Calculations on CuAuO2 (space group R-3m, No. 166) with MACE-MPA-0 (machine-learned potential) yield a volume of 14.6 Å³/atom.
With PBEsol, we obtain for KRbCs4Sb2 (space group P-6m2, No. 187) a volume of 49.7 Å³/atom.
Calculations on Zr4WCr (space group P4/mmm) with HSE06 yield a volume of 20.6 Å³/atom.
With r²SCAN, we obtain for BaAgF4 (space group C2/c) a volume of 16.3 Å³/atom.
With B3LYP, we obtain for AuGaSe2 (space group I-42d) a volume of 26.2 Å³/atom.
Calculations on MnNpO4 (space group Cmmm) with r2SCAN+U yield a volume of 12.6 Å³/atom.
Calculations on Mg3BeS4 (space group I-42m, No. 121) with PBEsol yield a volume of 20.2 Å³/atom.
With r²SCAN, we obtain for CuAgF3 (space group P4/mbm, No. 127) a volume of 12.1 Å³/atom.
Calculations on TaSrRb2O3N (space group Pc, No. 7) with r2SCAN+rVV10 yield a volume of 16.8 Å³/atom.
Calculations on In2Rh2Ba3 (space group C2/m, No. 12) with r2SCAN+rVV10 yield a volume of 33.7 Å³/atom.
With r2SCAN+U+rVV10, we obtain for Ba2MnI6 (space group P21/c) a volume of 39.9 Å³/atom.
Calculations on CuGe2As3 (space group Cc, No. 9) with r²SCAN yield a volume of 22.0 Å³/atom.
With r²SCAN, we obtain for AuPdNb6 (space group Cmmm, No. 65) a volume of 17.4 Å³/atom.
With r²SCAN, we obtain for ZnS (space group P63/mmc, No. 194) a volume of 19.8 Å³/atom. As measured, ZnS (16-layer polytype, P63mc) has a volume of 19.78 Å³/atom (diffraction).
Calculations on Pt2AlSi2 (space group C2/m, No. 12) with SOGGA11 yield a volume of 16.3 Å³/atom.
Calculations on Ag5IO6 (space group R-3c, No. 167) with PBE yield a volume of 14.3 Å³/atom. As measured, Ag5IO6 (R-3c) has a volume of 13.63 Å³/atom (diffraction).
Calculations on rhombohedral perovskite AlPrO3 with revTPSS yield a volume of 10.8 Å³/atom. In experiments on it, the volume is 10.78 Å³/atom (diffraction).
Calculations on HgAs2 (space group P21/c, No. 14) with r2SCAN+rVV10 yield a volume of 26.4 Å³/atom.
With vdW-DF-cx, we obtain for Zn2BaO3 (space group Immm, No. 71) a volume of 13.4 Å³/atom.
With r²SCAN, we obtain for Y4PdAl (space group C2/c) a volume of 27.4 Å³/atom.
With PBEsol, we obtain for NaKPH (space group P3m1, No. 156) a volume of 22.2 Å³/atom.
With r2SCAN+rVV10, we obtain for AgCrO3F (space group C2/m) a volume of 13.7 Å³/atom.
Calculations on HgGeCl6 (space group R-3, No. 148) with r2SCAN+D3(BJ) yield a volume of 23.1 Å³/atom.
Calculations on Ta5Zr (space group P2/m) with PBEsol yield a volume of 18.3 Å³/atom.